| formula | space group | case | theory | remark | result | experimental value |
|---|---|---|---|---|---|---|
| La$_3$AsN | C2/m | - | r2SCAN+rVV10 | - | energy above the hull (EAH) 104 meV/atom; cohesive energy per atom 5.39 eV atom⁻¹; DOS at E$_F$ 0.46 per eV per atom; γ$_{band}$ 5.45 mJ/(mol K²); mass per unit volume 6.04 g/cm³ | - |
| Sc$_2$Ru$_6$B | Fm-3m | - | PBEsol+DMFT | - | γ 34.470 mJ/(mol K²) | - |
| Na$_3$HgF$_7$ | Cm | - | r2SCAN, harmonic | - | r2SCAN phonon entropy S$_{ph}$(298 K) 324 J/(mol K); r2SCAN maximum zone-center phonon frequency without the nonanalytic correction 435 1/cm; lowest Γ-point optical phonon frequency (r2SCAN, negative if imaginary) 72 1/cm; mean vibrational frequency from the r²SCAN functional 213 1/cm; zero-point energy (ZPE) calculated with r2SCAN 39.5 meV/atom; phonon cutoff frequency from r2SCAN 461 1/cm | - |
| TaMoSe$_3$Te | P3m1 | - | PBEsol+DMFT | - | γ 7.296 mJ/(mol K²) | - |
| amorphous Si53Zr21La14P12 oxide | - | - | r2SCAN+rVV10 | a learned potential made the glass | S$_{vib}$(300 K) 2.02 k_B per atom; ZPVE 91.0 meV/atom | - |
| BaMgPt | Pnma | - | r2SCAN meta-GGA | - | energy above the hull (EAH) 29 meV/atom; cohesive energy per atom 3.87 eV atom⁻¹; DOS at E$_F$ 0.33 per eV per atom; γ$_{band}$ 2.34 mJ/(mol K²); mass per unit volume 7.37 g/cm³; formation energy with SOC -0.687 eV atom⁻¹ | - |
| AuGaAl | P4$_2$/mmc | - | r2SCAN meta-GGA | - | energy above the hull (EAH) 16 meV/atom; cohesive energy per atom 3.62 eV atom⁻¹; DOS at E$_F$ 0.29 per eV per atom; γ$_{band}$ 2.04 mJ/(mol K²); mass per unit volume 8.89 g/cm³; formation energy with SOC -0.378 eV atom⁻¹ | - |
| niobium arsenide (NbAs) | I4$_1$md | - | r2SCAN meta-GGA | - | energy above the hull (EAH) 0.0 meV/atom; cohesive energy per atom 5.44 eV atom⁻¹; DOS at E$_F$ 0.06 per eV per atom; γ$_{band}$ 0.30 mJ/(mol K²); mass per unit volume 7.92 g/cm³ | Sommerfeld coefficient 0.09 mJ/(mol K²) (below 7 K, by thermal relaxation calorimetry, on three single crystals together), density 7.93 g/cm³ (tetragonal) |
| ScTiZn4Al2 | P4/mmm | - | PBEsol+DMFT | - | γ 18.264 mJ/(mol K²) | - |
| BaCaPtAs$_2$ | Cmc2$_1$ | - | PET-MAD, harmonic, at constant volume, on a structure that the potential relaxed and DFT didn't | - | lattice specific heat C$_v$ at 298 K (harmonic phonons, ML potential) 120.5 J/(mol K) | - |
| TiMoSSe3 | P3m1 | +1.6% biaxial strain in the (0001) plane, other dimensions held | PBEsol+DMFT | - | γ 3.474 mJ/(mol K²) | - |
| La$_2$IrZnC | P4/mmm | - | r2SCAN meta-GGA | - | energy above the hull (EAH) 55 meV/atom; cohesive energy per atom 5.31 eV atom⁻¹; DOS at E$_F$ 0.59 per eV per atom; γ$_{band}$ 6.95 mJ/(mol K²); mass per unit volume 8.14 g/cm³; formation energy with SOC -0.495 eV atom⁻¹ | - |